With DFT (LDA), we obtain for NbSe in Pm-3m, No. 221 a N(E) within ~0.2 eV of EF of 0.531 states/eV per atom.
With DFT-PBE, we obtain for MgScO(BO3) in C2/m, No. 12 a volume per atom of 10 Å³/atom.
Calculations on delafossite CuTaN2 in R-3m, No. 166 with r2SCAN+rVV10 yield an E_f of -0.7 eV atom⁻¹.
Calculations on RbMnBiTe in I4/mmm with DFT-r2SCAN yield an E_f of -0.5 eV atom⁻¹.
With HSE06+D3, we obtain for CsLa2I5 in Cmcm, No. 63 a theoretical smallest direct band-gap energy Eg,dir of 0.59 eV, a ρ_calc of 5.33 g/cc and an energy above the convex hull of competing phases of 65 meV/atom.
Calculations on BiRuTcO6 in R3 with DFT-r2SCAN yield a ρ_calc of 7.37 g/cc, an energy above the convex hull of competing phases of 180 meV/atom and an E_coh per atom of 4.77 eV atom⁻¹.
With r2SCAN+U+rVV10, we obtain for MnWI5 in C2221 a ρ_calc of 5.54 g/cc and an energy above the convex hull of competing phases of -4 meV/atom.
With r2SCAN+rVV10, we obtain for Cs2LaIO6 in P6_3mc, No. 186 a ρ_calc of 5.64 g/cc, an energy above the convex hull of competing phases of 35 meV/atom and an E_coh per atom of 4.27 eV atom⁻¹.
Calculations on Co2Be7Si2 in Cm, No. 8 with DFT-PBE yield an E_f of -0.2 eV atom⁻¹.
When MnBr2 (P-3m1) is measured, the Curie-Weiss temperature is -2 K. Calculations on MnBr2 in C2/m, No. 12 (transition: Curie) with r2SCAN+U fit to orders yield a Weiss temperature θ from a fit to spin-configuration energies of -28 K, a width of the magnon spectrum from mapping the energies of magnetic orders onto a spin model of 13 meV and a spin stiffness D (fit to magnetic orderings) of 15 meV Å².
Calculations on Ba3TaNbO8 in R3m, No. 160 with DFT (LDA) (remark: doubtful) yield a harmonic mean of the directional hole effective masses of 2.212 m0.
Experiment gives MgCr2O4 (I41/amd) an ordered moment of 1.63 μB (for Cr, neutron powder diffraction). Calculations on CaTi2O4-type MgCr2O4 with r2SCAN+U yield a maximum local magnetic moment of 2.38 Bohr magnetons, a magnetisation μ0M of 0.00 T and a lowest energy among non-FM spin configurations, referenced to FM of -61 meV per magnetic atom.